| compound | space group | system | method | remark | result | measured |
|---|---|---|---|---|---|---|
| CuTl2Pb2 | P4bm | (0 0 1) surface | r²SCAN | - | surface energy 0.27 J/m² | - |
| ZrCuSiAs-type LaMnAsO | P4/nmm | at 300 K | r²SCAN | - | lattice thermal conductivity 11 W/(m K); isotopically pure lattice thermal conductivity 11 W/(m K); lattice thermal conductivity in 100 nm grains 6.5 W/(m K); lattice thermal diffusivity 5.5 mm²/s; isochoric heat capacity 1.95 MJ/(m³ K); heat capacity weighted anharmonic linewidth percent of frequency 1.1 | - |
| La2SnSe5 | Pbam | - | r2SCAN+rVV10 | - | mean Bader charge (La) 1.84 e; mean Bader charge (Sn) 1.32 e; mean Bader charge (Se) -1.00 e | - |
| Cu2HgGeTeSe3 | Cm | - | HSE06 + spin-orbit coupling | - | electron effective mass 0.07 electron masses | - |
| ScAl2Ga2N5 | Imm2 | - | GGA-PBEsol | - | lowest optical phonon at the zone centre (negative if imaginary) 113.8 cm⁻¹ | - |
| Cr8Ir | I4/mmm | - | AM05 | - | density of states within about 0.2 eV of the Fermi level 1.056 states/eV per atom | - |
| HgCd3Te4 | I-42m | Fe on Cd's site, site 2b at 0 0 0.5, in the growth that favours it most | r2SCAN+rVV10 with HSE06 band edges | - | formation energy with Fermi level at valence band top (charge +1) 0.11 eV; formation energy with Fermi level at valence band top (charge 0) 0.45 eV; formation energy with Fermi level at valence band top (charge -1) 1.76 eV | - |
| Sr2Ca2Sb2S | I4/mmm | - | PET-OMAD-S (machine-learned potential) | - | formation energy -1.37 eV per atom | - |
| Nb2VFe | P4/mmm | - | r²SCAN | - | nearest neighbours (Nb–Fe) 2.68 Å; nearest neighbours (Nb–V) 2.71 Å | - |
| YAsO3 | R3m | on the lattice of InAsO3 | TM | - | calculated smallest direct gap 4.342 eV | - |
| ζ′-Au5Sn | - | external pressure of 20 GPa | HISS | - | volume 16.3 Å³ per atom | Au5Sn (R32) at ambient pressure: volume 17.88 Å³/atom (diffraction) |
| MgCdTeSe | I212121 | positive charge carriers (holes) | HSE06 + spin-orbit coupling | - | highest power factor over relaxation time (300 K) 10 ×10¹⁰ W/(m K² s); highest power factor over relaxation time (600 K) 33 ×10¹⁰ W/(m K² s); highest power factor over relaxation time (900 K) 52 ×10¹⁰ W/(m K² s) | - |
| NaNi2AlO6 | P2/m | (0 0 1) surface, spin-unpolarized | r2SCAN+U+rVV10 | may be polar | surface energy 0.49 J/m² | - |
| Y4AgCd | P4/mmm | - | MACE-MPA-0 (machine-learned potential) | - | lowest optical phonon at the zone centre (negative if imaginary) 54.74 cm⁻¹ | - |
| FrNaHgS2 | I-4m2 | - | TASK | - | hole mass (harmonic mean over directions) 0.801 m_e | - |
| Y4TiO4Se4 | C2/m | - | HSE06 + spin-orbit coupling | - | undoped Seebeck coefficient (600 K) -115 μV/K; undoped Seebeck coefficient (900 K) -185 μV/K | - |
| InFeCl6 | P-1 | - | r2SCAN+rVV10 | - | calculated band gap 1.40 eV | - |
| Sn3Re/ZrO2 stack | - | - | r²SCAN | a learned potential made the glass | work function of the parted electrode 4.313 eV; unrelaxed work of separation 0.431 J/m² | - |
| dysprosium aluminate (DyAlO3) | Pnma | - | r²SCAN | - | formation energy -3.67 eV per atom | formation enthalpy -1794.6 kJ/mol, or -3.72 eV/atom (perovskite, 298 K) |
| Cu3Zn | P63/mmc | - | r²SCAN | - | volume 11.9 Å³ per atom | - |
| Y3Ni2Ru | P4/mmm | - | r²SCAN | - | interband ε2 (3 eV) 11; interband ε2 (5 eV) 10 | - |
| LaZnAsN | R3m | - | HSEsol+SOC | - | density of states within about 0.2 eV of the Fermi level 0.430 states/eV per atom; mean Fermi velocity 4.418 10⁵ m/s | - |
| U2CmO6 | Cc | - | r2SCAN+U | - | energy above hull 11 meV/atom; density 11.09 g/cm³; net moment 10 μB per formula unit | - |
| Na2CoPdO4 | P2/m | - | r2SCAN+U | - | calculated band gap 0.30 eV | - |